Calculated properties

[DFT (r2SCAN)] Sc3RuAg2 (P4/mmm), +2% uniaxial strain along [001]: density of states within about 0.2 eV of the Fermi level = 0.652 states/eV per atom, energy relative to the unstrained cell = 2.399 meV/atom, uniaxial stress, positive in tension = 1.715 GPa
[DFT (r2SCAN)] MgZnGa (Amm2): resistivity times mean free path along worst axis = 12.4 ×10⁻¹⁶ Ω m²
[DFT (r2SCAN)] CoScB2 (Pnma, no. 62): volume = 10 Å³ per atom
[DFT (PBEsol)] cubic perovskite NbBaO3 (remark: without LO-TO splitting): top optical phonon = 540 cm⁻¹
[DFT (r2SCAN)] Ga2Sc2Y3N7 (R-3m, no. 166): lowest optical phonon at the zone centre (negative if imaginary) = 59.13 cm⁻¹
[DFT (r2SCAN)] Ga2ZnCa3 (Cmmm, no. 65): shear modulus = 26.4 GPa, Young's modulus = 65.0 GPa, Poisson ratio = 0.23, density = 3.70 g/cm³, hydrostatic bulk modulus = 40.5 GPa, universal anisotropy index = 2.0
[PBEsol+DMFT] D03 triiron aluminide: largest lasting moment of a d shell in the paramagnet = 2.210 μB, largest instantaneous moment of a d shell = 2.538 μB
[DFT (r2SCAN)] Y11Ru4In9 (Cmmm): energy of formation = -0.6 eV per atom
[r2SCAN+U] CrZnAsO6 (P4_2nm, no. 102): bulk modulus = 210 GPa
[r2SCAN+D4] inverse Heusler CoFe2Si: energy of formation = -0.3 eV per atom
[hybrid DFT (HSE06)] TcNiBi2O6 (R3, no. 146): theoretical least direct gap = 2.79 eV
[DFT (r2SCAN)] CaCuVOF6 (Ima2): largest atomic moment = 0.71 μB, magnetisation = 0.00 T, size of the spin polarisation at Fermi level = 100 %, lead of parallel spins over the best other order = -29 meV per magnetic atom
[r2SCAN+U shifted to the HSE06 gap] LiTiP2O7 (lithium titanium pyrophosphate) (P2_1, no. 4): refractive index at long wavelengths = 1.64, electronic permittivity = 2.70, refractive index at 589 nm = 1.66, birefringence at long wavelengths = 0.029, birefringence at 589 nm = 0.032, Abbe number = 49
[DFT (r2SCAN)] CuPd2Hf (Pmmn, no. 59): states at the Fermi level = 0.39 per eV per atom
[DFT (r2SCAN)] LaAl4 (Imma): energy of formation = -0.3 eV per atom [measured: LaAl4 (β'): formation enthalpy = -176 kJ/mol]
[DFT (r2SCAN)] FrSO3F (P21/c): mean Bader basin volume (Fr) = 40.3 Å³, mean Bader basin volume (S) = 3.9 Å³, mean Bader basin volume (O) = 18.8 Å³, mean Bader basin volume (F) = 16.5 Å³
[r2SCAN+SOC] Be2MgAs2 (P-3m1, no. 164) (remark: The undoped crystal's own electrons and holes change the coefficient by 10 μV/K or more up to 10¹⁸ per cm³ at 900 K, and the second set's often at heavier doping and lower temperature too. Those values hang on the gap, and on giving electrons and holes the same relaxation time. r2SCAN usually makes a gap too narrow. HSE06 gives these bands a gap of 0.84 eV): undoped carriers of each sign (600 K) = 1.9e+16 per cm³, undoped carriers of each sign (900 K) = 4.3e+17 per cm³
[hybrid DFT (HSE06)] cubic cesium potassium antimonide: theoretical band gap = 1.8 eV [measured: band gap = 1.0 eV (cubic, p-type photocathode)]
[DFT (PBEsol)] Sr2Au3Ge (R-3m): volume = 22 Å³ per atom
[DFT (r2SCAN)] WNpCsO6 (Imma, no. 74): energy above hull = 39 meV/atom, cohesive energy = 6.06 eV/atom, density = 6.89 g/cm³, formation energy with spin-orbit coupling = -2.730 eV/atom
[r2SCAN+rVV10] Sn2Na2RbBr7 (Imm2, no. 44): quadrupole coupling size (Na) = 0.516 MHz, highest NQR line (Na) = 0.263 MHz, field gradient Vzz (Sn) = -1.46 ×10²¹ V/m², field gradient's asymmetry (Sn) = 0.37
[r2SCAN with HSE06 band edges] Ca2Al2Hf2O9 (Pbcn), Er on Ca's site: zero phonon line (hole capture at charge 0) = 6.00 eV, mean phonon energy (hole capture at charge 0) = 58 meV, emission peak if radiative (hole capture at charge 0) = 4.28 eV
[r2SCAN+U+rVV10 shifted to the HSE06 gap] NiCaRb2Br6 (Fm-3m, no. 225): refractive index at long wavelengths = 1.81, electronic permittivity = 3.26, refractive index at 589 nm = 1.85, Abbe number = 25, onset of direct absorption at 1 per μm = 3.70 eV, theoretical onset above band gap = 0.25 eV
[DFT (r2SCAN)] RhScO3 (P2_1/c, no. 14), (001)-oriented surface, a half layer of O termination above Sc, Sc, 2 O, 2 O, 4 Rh, 2 O, 2 O, Sc, Sc and 4 O: outer atoms move out from slab middle (O) = -0.09 Å
[hybrid DFT (HSE06)] MnK4Br6 (R-3c, no. 167): sizes of the largest moments within atomic spheres (Mn) = 4.58 μB
[DFT (PBEsol)] ScAg2F5 (Immm, no. 71) (remark: without LO-TO splitting): top optical phonon = 514 cm⁻¹
[r2SCAN+U] NiZnF6 (R-3, no. 148), 600 K: lattice thermal conductivity (a) = 2.8 W/(m K), lattice thermal conductivity (b) = 2.8 W/(m K), lattice thermal conductivity (c) = 3.8 W/(m K)
[r2SCAN+rVV10] Bi (0001)/LaInO3 (100): spacing = 2.58 Å
[DFT (r2SCAN)] CrCs2Te3O12 (R-3m, no. 166): electrons per atom (filled shells, Cs 5p) = 6.0, band centre from the valence band top (filled shells, Cs 5p) = -6.42 eV, electrons per atom (filled shells, Cr 3d) = 3.9, band centre from the valence band top (filled shells, Cr 3d) = -3.04 eV, electrons per atom (filled shells, Te 5s) = 0.7, band centre from the valence band top (filled shells, Te 5s) = -10.72 eV
[r2SCAN with HSE06 band edges] Sn7Ti3O20 (Cmmm, no. 65), hydrogen interstitial (remark: further charges may be stable): transition level above valence band (+1/0) = 3.18 eV, transition level below conduction band (+1/0) = 0.52 eV
[r2SCAN+rVV10] C12H20Cl2ORuS (P-1): energy of formation = -0.2 eV per atom
[DFT (r2SCAN)] 2H-CuScO2, -1% uniaxial deformation along [1-100]: volume = 13 Å³ per atom [measured: unstrained CuScO2 (P63/mmc): volume = 12.77 Å³/atom (50 K, diffraction)]